* Ni₃P [#63]: r2SCAN meta-GGA theoretical band gap 0.0 eV; vs expt.: Ni3P (I-4): band gap = 0 eV (a metal, no gap)
* Ti₂Pt₂GeSi [#160], under biaxial strain of -3% in the (0001) plane, other dimensions fixed: HSE06 hybrid DFT theoretical band gap 1.6 eV
* Tl₂Co(SO₄)₂·6H₂O [#14]: r2SCAN+U theoretical band gap 4.0 eV
* Cs2UTeI5 [I4mm]: HSE06 hybrid DFT theoretical band gap 1.2 eV
* hcp Ru [#194], +2% [1-100] uniaxial strain: rev-vdW-DF2 theoretical band gap 0.0 eV; vs expt.: unstrained Ru (P63/mmc): band gap = 0 eV (a metal, no gap)
* Zr₂SnN [#194]: HSE12s theoretical band gap 0.0 eV
* In₂Al₄P₃Sb₃ [#156]: DFT-LDA theoretical band gap 0.0 eV
* CaScS₂ [#194], lattice fixed to that of CaYS₂: LDA (VWN) theoretical band gap 0.0 eV
* InGeNbO6 [P42nm]: HSE06 hybrid DFT theoretical band gap 3.7 eV
* TlGdZnSe₃ [#63]: HSE06 hybrid DFT theoretical band gap 2.7 eV
* AcCuF₆ [#12], at 5 GPa: HSE06 hybrid DFT theoretical band gap 4.0 eV
* BaPbCl₄ [#123]: r2SCAN meta-GGA theoretical band gap 3.7 eV
* K5NaO2Po [P4/mmm]: DD-RSH-CAM theoretical band gap 2.6 eV
* Mg₃Zn₂STe₄ [#160]: HISS theoretical band gap 2.0 eV
* Al2SiS [I-42d], (110) surface, 7.8 Å film: WC theoretical band gap 0.7 eV
* Rb2KCoH6 [Fm-3m]: r2SCAN meta-GGA theoretical band gap 2.4 eV
* Al2O3 [R3m]: DD-RSH-CAM theoretical band gap 8.0 eV; vs expt.: Al2O3 (R-3c): band gap = 8.8 eV
* TiNbC [#109]: HSE06 hybrid DFT theoretical band gap 0.0 eV
* Y3AsOS2 [C2/m], on the lattice of La3AsOS2: HSE06 hybrid DFT theoretical band gap 1.0 eV
* CuBe2BS4 [I-4]: r2SCAN+rVV10 theoretical band gap 2.3 eV
* Na2FeRuO6 [P21/c]: HSE06 hybrid DFT theoretical band gap 0.0 eV
* Ba₃Zn₂ [#164]: WC theoretical band gap 0.0 eV
* NaLiZnH₄ [#63]: HSE06 hybrid DFT theoretical band gap 4.7 eV
* Hf₄MnRu [#59]: r2SCAN meta-GGA theoretical band gap 0.0 eV
* KSr₃AlTiRu₂O₁₂ [#227]: r2SCAN meta-GGA theoretical band gap 0.3 eV
* RbYSeS [#186]: HSE06 hybrid DFT theoretical band gap 3.0 eV
* 3C-AlN: HSE06+D3 theoretical band gap 4.6 eV; vs expt.: band gap = 5.34 eV (zincblende)
* Li2Sn2S3 [R-3m]: HSE06 hybrid DFT theoretical band gap 0.9 eV
* IrRhPd [#164], (10-10) surface plane, 4.7-Å-thick slab: HSE06 hybrid DFT theoretical band gap 0.0 eV
* Ag₃AsS₄ [#31]: HSE06 hybrid DFT theoretical band gap 1.6 eV
* K2Te [Fm-3m], on the r2SCAN+rVV10 structure: r2SCANh theoretical band gap 3.1 eV
* Ba₂TiRuO₆ [#225]: r2SCAN meta-GGA theoretical band gap 0.0 eV